Q: What does PET-MAD-S 1.6 (machine-learned potential) give for rhombohedral ZnGaAsS (space group #160)?
A: The atomic volume is 21.4 Å^3/atom.

Task: estimate the MACE-MPA-0 (machine-learned potential) result for ZrIrAgIn (space group F-43m).
Answer: atomic volume 18.6 Å^3/atom

Task: estimate the r²SCAN result for MgPuN2 (space group C2/m).
Answer: atomic volume 13.6 Å^3/atom

Q: What does HSE06 give for monoclinic NaLaScSbO6 (space group #7)?
A: The atomic volume is 12.5 Å^3/atom.

Task: estimate the PBEsol result for Nb3PbO6 (space group P6322).
Answer: atomic volume 14.2 Å^3/atom

Task: estimate the r²SCAN result for monoclinic NiPdAs4 (space group #14).
Answer: atomic volume 17.1 Å^3/atom

Task: estimate the r²SCAN result for Ba5Au2Ga (space group I4/mcm).
Answer: atomic volume 38.8 Å^3/atom

Task: estimate the HSE06 result for tetragonal CsNa2BN2 (space group #139).
Answer: atomic volume 16.7 Å^3/atom

Q: What does optB88-vdW give for LuMnO3 (space group P63cm)?
A: The atomic volume is 12.0 Å^3/atom.
Experiment gives it a volume of 11.96 Å³/atom (293 K, diffraction).

Task: estimate the r²SCAN result for rhombohedral Y4P2S (space group #166).
Answer: atomic volume 24.6 Å^3/atom

Q: What does r2SCAN+rVV10 give for triclinic C23H45N3O3 (space group #1)?
A: The atomic volume is 7.6 Å^3/atom.

Q: What does r²SCAN give for Na2Ca2Nb6W3Te3O36 (space group P-3m1)?
A: The atomic volume is 13.4 Å^3/atom.

Q: What does r²SCAN give for monoclinic FrF5 (space group #15)?
A: The atomic volume is 18.4 Å^3/atom.

Q: What does r2SCAN+SOC give for Hg4AgAl3 (space group P4/mmm)?
A: The atomic volume is 19.5 Å^3/atom.

Q: What does r²SCAN give for monoclinic Fe3CoPt2 (space group #12)?
A: The atomic volume is 13.2 Å^3/atom.

Task: estimate the PET-OMAD-S+D3(BJ) (machine-learned potential) result for monoclinic Ga4Se3S (space group #8).
Answer: atomic volume 22.2 Å^3/atom